half-Heusler magnesium silver antimonide / PBEsol / K0: 67 GPa
HfSb [P63/mmc] / r2SCAN+rVV10 / average volume per atom: 24.0 A^3/atom
C15 ScAl2 / r²SCAN / calculated density: 3.05 g/cm^3 / decomposition energy ΔEd (compound minus competing phases): -54 meV/atom / cohesive energy: 4.27 eV/atom / DOS at EF: 0.56 per eV per atom; vs experimental value: density 3.017 g/cm³ (X-ray density)
Si7C4Ge3 [Imm2], -3% biaxial strain in the (001) plane / PBEsol / computed band gap: 0.00 eV
HfSeTe [P3m1], sheet, 2 layers / LDA / density of electronic states g(E) within roughly 0.2 eV on either side of the Fermi level: 0.240 states/eV per atom
Ca4Rh5Si3 [C2/m] / r²SCAN / magnetic moment per atom: 0.00 Bohr magnetons per atom
ThRhAl [P-62m] / phonons alone in PBEsol, at 300 K / electron λ_mfp(300 K): 4.8 nm
calcite calcium carbonate / PBE / reciprocal of the direction-averaged inverse hole effective mass: 2.503 m_e
TaNbN [P3m1] / SevenNet-l3i5 (machine-learned potential) / K0: 253 GPa
KGdSn2O6 [P4/mmm] / MACE-MPA-0 (machine-learned potential) / VRH shear modulus G: 84.52 GPa / polycrystalline Young's modulus (Hill): 213.8 GPa / elastic stiffness coefficient c11: 276.9 GPa / elastic stiffness coefficient c12: 73.27 GPa / elastic stiffness coefficient c13: 90.62 GPa / elastic stiffness coefficient c33: 305.1 GPa
S3Cl [C2/m] / r2SCAN+D3 / calculated density: 2.08 g/cm^3
EuIrZn2Sb [I4mm] / r²SCAN / calculated density: 9.36 g/cm^3 / cohesive energy: 3.44 eV/atom / DOS at EF: 0.62 per eV per atom
CsAlF4 [P-62m] / r²SCAN / electronic contribution to the dielectric constant from r2SCAN: 2.08
Li2AgPb [F-43m] / linear response in PBEsol, with spin-orbit coupling / e-ph coupling parameter in the presence of spin-orbit interaction: 0.48
BiTaSe4 [Cm], nanosheet, 1 layer / PBE+D3(BJ) / energy of cleavage: 0.43 J/m^2
LaBi2O4Cl [P4/mmm] / r2SCAN+rVV10 / calculated density: 7.76 g/cm^3 / decomposition energy ΔEd (compound minus competing phases): -45 meV/atom / cohesive energy: 5.00 eV/atom
NiCuAl2 [P-6m2] / PBEsol (remark: doubtful) / mean magnitude of the group velocity on the Fermi surface: 5.710 10⁵ m/s
BC4N [P3m1] / r2SCANh / formation energy from the elements: -0.29 eV/atom
CsAuAs2 [C2/m] / r2SCAN+rVV10 / magnetic moment per atom: 0.00 Bohr magnetons per atom
GeSi2O6 [C2], +2.4% uniaxial strain along [100] / PBE / electron band mass: 0.55 m_e
Heusler LiPd2Ge [Fm-3m] / PBEsol / density of electronic states g(E) within roughly 0.2 eV on either side of the Fermi level: 0.444 states/eV per atom / mean magnitude of the group velocity on the Fermi surface: 7.206 10⁵ m/s
Lu2VAsO8 [I-4m2] / LDA / electron band mass: 1.98 m_e
Rb2(IO3)(NO3) [Pc] / r2SCAN+rVV10 / decomposition energy ΔEd (compound minus competing phases): 25 meV/atom
α-Sn [Fd-3m] / PW91 / average volume per atom: 36.8 A^3/atom; vs experimental value: volume 34.19 Å³/atom (diffraction)
Cs3Pb2I2Br5 [I4/mmm] / r2SCAN+rVV10 / magnetic moment per atom: 0.00 Bohr magnetons per atom
CsMgBr3 (caesium magnesium bromide) [P63/mmc] / r2SCAN+rVV10 / highest Γ-point phonon frequency without LO–TO splitting: 335 1/cm / dominant Raman peak position (120–400 cm⁻¹ window): 160 1/cm / differential Raman cross-section per unit volume of the most intense peak between 120 and 400 cm⁻¹: 102.3 10⁻⁹ per cm and steradian / total Raman dS/dΩ (non-LO modes, 120–400 cm⁻¹): 102.3 10⁻⁹ per cm and steradian / peak area of the strongest Raman mode in the 120–400 cm⁻¹ region normalized to the area of the entire spectrum: 66 %
Mn2F5 [P4/n] / r2SCAN+U / magnetic moment per atom: 0.00 Bohr magnetons per atom
Mn4Ta2O9 [Cc] / r²SCAN / magnetic moment per atom: 0.00 Bohr magnetons per atom
L12 YPt3 [Pm-3m] / r²SCAN / K0: 186 GPa
Ni2SbTe2 [P63/mmc] / r2SCAN+rVV10, for the best-conducting or the mean polarisation (remark: above a zero of ε1 at 0.81 eV that is too damped to count) / Epl of the lowest plasmon mode (best-conducting or average polarization): 18.20 eV
Heusler Ru2HfAl / r²SCAN / magnetic moment per atom: 0.00 Bohr magnetons per atom
Ca3Tl2Cd [P-3m1] / PET-OMAD-S (machine-learned potential) / VRH shear modulus G: 21.39 GPa / polycrystalline Young's modulus (Hill): 53.40 GPa / highest Γ-point phonon frequency of the simulation cell: 165.6 1/cm / alloy formation enthalpy from the Pm-3m parent compounds CaTl and CaCd: -4.727 meV/atom / Hill-averaged Poisson ratio: 0.248 / longitudinal sound velocity vl (polycrystalline): 3.141 km/s